crystal	symmetry	theory	result	experiment
rhombohedral MnMoF6	R-3	r2SCAN+U	Curie temperature 40 K; mean field temperature 56 K; Curie Weiss temperature -41 K; magnon bandwidth 15 meV; spin wave stiffness 46 meV Å²; exchange stiffness 0.49 pJ/m	-
tetragonal CuAs2O4	P42/mbc	r2SCAN	Curie temperature 15 K; mean field temperature 37 K; Curie Weiss temperature 37 K; magnon bandwidth 49 meV; spin wave stiffness 24 meV Å²; exchange stiffness 0.09 pJ/m	Curie temperature = 7.4 K (by heat capacity, on randomly oriented crystals), Curie-Weiss temperature = 39 K (from the magnetic susceptibility, on randomly oriented crystals)
orthorhombic TaCo4B2	Cmmm	r2SCAN	Curie temperature 836 K; mean field temperature 1340 K; Curie Weiss temperature 1340 K; magnon bandwidth 1100 meV	-
monoclinic Ba2AgCo3F12	C2/m	r2SCAN+U	Curie temperature 25 K; mean field temperature 57 K; Curie Weiss temperature -76 K; magnon bandwidth 12 meV; spin wave stiffness 59 meV Å²; exchange stiffness 0.19 pJ/m	-
hexagonal Nb2Co3Zn	P63/mmc	r2SCAN	Curie temperature 1030 K; mean field temperature 1570 K; Curie Weiss temperature 1570 K; magnon bandwidth 596 meV	-
hexagonal Sc6AlBi2	P-62m	r2SCAN	Curie temperature 484 K; mean field temperature 725 K; Curie Weiss temperature 705 K; magnon bandwidth 794 meV	-
triclinic Mn4O7	P-1	r2SCAN+U	Curie temperature 115 K; mean field temperature 242 K; Curie Weiss temperature 202 K; magnon bandwidth 69 meV; spin wave stiffness 25 meV Å²; exchange stiffness 1.3 pJ/m	-
triclinic Hf2MoO6	P-1	r2SCAN+U	Curie temperature 26 K; mean field temperature 187 K; Curie Weiss temperature 187 K; magnon bandwidth 100 meV	-
SrPdRuO6	P312	r2SCAN	Curie temperature 74 K; mean field temperature 96 K; Curie Weiss temperature 96 K; magnon bandwidth 41 meV	-
triclinic CaCr2F12	P-1	r2SCAN+U+rVV10	Curie temperature 4.0 K; mean field temperature 6.9 K; Curie Weiss temperature 6.9 K; magnon bandwidth 7.7 meV; spin wave stiffness 7.4 meV Å²; exchange stiffness 0.03 pJ/m	-
ScTaCo4	F-43m	r2SCAN	Curie temperature 515 K; mean field temperature 858 K; Curie Weiss temperature 858 K; magnon bandwidth 596 meV	-
MnGa2AsO8	Cmmm	r2SCAN	Curie temperature 135 K; mean field temperature 174 K; Curie Weiss temperature 174 K; magnon bandwidth 60 meV	-
orthorhombic KPt2F11	Ibam	r2SCAN	Curie temperature 5.9 K; mean field temperature 10 K; Curie Weiss temperature 10 K; magnon bandwidth 13 meV; spin wave stiffness 15 meV Å²; exchange stiffness 0.05 pJ/m	-
CuNi5Se8	F-43m	r2SCAN	Curie temperature 249 K; mean field temperature 298 K; magnon bandwidth 369 meV	-
monoclinic Sr2CaSbO6	C2/m	r2SCAN	Curie temperature 102 K; mean field temperature 151 K; Curie Weiss temperature 151 K; magnon bandwidth 669 meV	-
tetragonal K2MnBr5	I4mm	r2SCAN+U+rVV10	Curie temperature 139 K; mean field temperature 179 K; Curie Weiss temperature 179 K; magnon bandwidth 45 meV; spin wave stiffness 190 meV Å²; exchange stiffness 1.2 pJ/m	-